First-principles data

Within PBE+D3(BJ), a sheet of 4H-SnS2 (P63mc) (4 layers) is found to have a cleavage energy of 0.34 J/m2. orthorhombic Ba2F2GeS3 (Pnma) was studied in hybrid DFT (HSE06), where its computed least direct gap equals 4.02 eV. Within DFT (LDA), CaMg2Sb2 (P-3m1) is found to have a computed band gap of 0.64 eV. Within DFT (r2SCAN), hexagonal Hf2IrRe3 (P63/mmc) is found to have a density of 18.13 g/cm³, an energy above competing phases of 38 meV/atom, a cohesive energy of 7.63 eV/atom and a states at Fermi level of 0.82 per eV per atom. Within r2SCAN+rVV10, orthorhombic CsI5Sn2 (Cmmm) is found to have a density of 4.72 g/cm³, an energy above competing phases of 42 meV/atom and a cohesive energy of 2.69 eV/atom. Experimentally, W (Im-3m) has a plasma energy of 6.4 eV. Experimentally, W (Im-3m) has a product of resistivity and mean free path of 10.1 10⁻¹⁶ Ω m² (film, by Fuchs' model, Fuchs-Sondheimer fit of resistivity against thickness). bcc tungsten was studied in DFT (LDA), where its density of states within about 0.2 eV of the Fermi level equals 0.469 states/eV per atom, its mean Fermi velocity equals 8.276 10⁵ m/s, its Drude plasma energy (mean over directions) equals 7.920 eV and its resistivity times mean free path, ρλ (mean over directions) equals 7.660 10⁻¹⁶ Ω m². Within DFT (r2SCAN), orthorhombic AgF4O2Tl3 (Pmc21) is found to have a density of 8.72 g/cm³ and a cohesive energy of 3.23 eV/atom. orthorhombic Al4AsP2Sb (Pmm2) (+1.5% uniaxial strain along [100], other dimensions held) was studied in DFT (PBE) (remark: doubtful), where its static dielectric constant equals 11.8. Within DFT (r2SCAN), orthorhombic NaO3Ru (Pnma) is found to have a density of 5.38 g/cm³, an energy above competing phases of 30 meV/atom and a cohesive energy of 4.56 eV/atom. KLiMgCl4 (I-4) was studied in r2SCAN+rVV10, where its volume equals 26.6 Å³/atom. Experiment gives OsO2 (P42/mnm) a formation enthalpy of -294.55 kJ/mol (298 K). tetragonal osmium dioxide (P42/mnm) was studied in DFT (PBEsol) (remark: doubtful), where its formation energy equals -0.97 eV/atom. rock-salt magnesium sulfide (Fm-3m) (+2% biaxial strain in the (001) plane) was studied in PBE+D3(BJ), where its hole mass (harmonic mean over directions) equals 0.497 m_e, its energy relative to the unstrained cell equals 7.692 meV/atom and its mean in-plane stress, positive in tension equals 3.300 GPa. Measurements on MnGaF5 (β, orthorhombic) find a density of 4.12 g/cm³ (297 K). MnGaF5 (C2/c) was studied in r2SCAN+U+rVV10, where its density equals 4.14 g/cm³ and its energy above competing phases equals 16 meV/atom. LiCr2AsO6 (R3) (element: Li) was studied in r2SCAN+U, where its energy above rivals once emptied of Li equals 132 meV per atom. Within DFT (PBEsol), PbGeSeTe (R3m) is found to have a hole mass (harmonic mean over directions) of 0.113 m_e, a shear modulus (Hill average) of 27.81 GPa, a Young's modulus (Hill average) of 68.94 GPa, an elastic constant C11 of 90.25 GPa and an elastic constant C12 of 22.00 GPa. tetragonal EuRe2Si2 (I4/mmm) was studied in DFT (r2SCAN), where its largest atomic moment equals 6.69 μB, its magnetisation equals 0.88 T, its size of the spin polarisation at Fermi level equals 26 % and its lead of parallel spins over the best other order equals 29 meV per magnetic atom. Within derived from the filling of voids (a learned potential's choice of filling), orthorhombic ClCu5O8Y (Immm) (element: Li) is found to have a capacity on filling it with Li of 46 mAh/g. As measured, CaCO3 (R-3c) has a volume of 12.27 Å³/atom (diffraction). Within PET-OMAD-S (machine-learned potential), calcite CaCO3 (R-3c) is found to have a volume of 12.1 Å³/atom. Within phonons alone in PBEsol, at 300 K, orthorhombic C2IrLa (Amm2) is found to have a mean free path of electrons at 300 K of 6.8 nm. Within DFT (r2SCAN), trigonal As2SrZn2 (P-3m1) is found to have a volume of 22.4 Å³/atom. O3-NaO2Sc was studied in hybrid DFT (HSE06), where its computed smallest direct gap equals 6.574 eV. Within G0W0 from r2SCAN, rhombohedral CrCuF6 (R-3) (start: r²SCAN) is found to have a splitting of the conduction edge between the spins by G0W0 from r2SCAN of 2.83 eV and a splitting of the valence edge between the spins by G0W0 from r2SCAN of 1.86 eV. Cs2TeCl4F2 (I4/mmm) was studied in r2SCAN+rVV10, where its density equals 3.66 g/cm³, its energy above competing phases equals 66 meV/atom and its cohesive energy equals 3.16 eV/atom. rhombohedral CNNaO (R3m) was studied in DFT (PBEsol), where its electron effective mass equals 0.65 m_e. Measurements on Na2SnO3 (C2/c) find a band gap of 4.2 eV (powder, diffuse reflectance at room temperature). Within r2SCAN+rVV10, monoclinic sodium stannate (C2/c) is found to have a computed band gap of 3.45 eV. Within r2SCAN+rVV10, trigonal Hf2S6Sn (P-3m1) is found to have a density of 5.45 g/cm³, an energy above competing phases of 0 meV/atom and a cohesive energy of 5.30 eV/atom. Within PBEsol+DMFT at 600 K, monoclinic Bi2F2Mn3O8 (C2/m) (double counting: following, kelvin: 600) is found to have a magnetic ions' share of the states at the poorer edge of the gap by DMFT, taken as 0 if there is no gap or a wide band sets it of 49 %. monoclinic CdGeI4 (C2/m) was studied in r2SCAN+D4, where its magnetic moment equals 0.00 μB/atom. RhPdSi (P-62m) was studied in r2SCAN, for the best-conducting or the mean polarisation, where its energy of the lowest plasmon for the best-conducting or the mean polarisation equals 17.80 eV. Within DFT (PBE), tetragonal CuGe2MnTh (P42/mmc) is found to have a magnetic moment of 0.62 μB/atom. Tl2Cu2Sn3Se8 (C2/m) (temperature: 300) was studied in Boltzmann equation in PET-MAD, on a structure that the potential relaxed and DFT didn't, where its mean lattice thermal conductivity at 300 K by the Boltzmann equation in a learned potential equals 0.62 W/(m K), its lattice thermal conductivity in its best direction at 300 K by the Boltzmann equation in a learned potential equals 0.92 W/(m K), its lattice thermal conductivity in its worst direction at 300 K by the Boltzmann equation in a learned potential equals 0.21 W/(m K), its ratio of the best direction's lattice thermal conductivity to the worst's at 300 K by the Boltzmann equation in a learned potential equals 4.32, its mean lattice thermal conductivity with one isotope of each element at 300 K by the Boltzmann equation in a learned potential equals 0.63 W/(m K) and its mean width of the phonons, as a share of their frequency, at 300 K by the Boltzmann equation in a learned potential equals 4.3 %. Within DFT (r2SCAN), tetragonal GdGe2Ta2 (P4/mmm) is found to have a density of 11.27 g/cm³, a cohesive energy of 6.06 eV/atom and a states at Fermi level of 0.38 per eV per atom.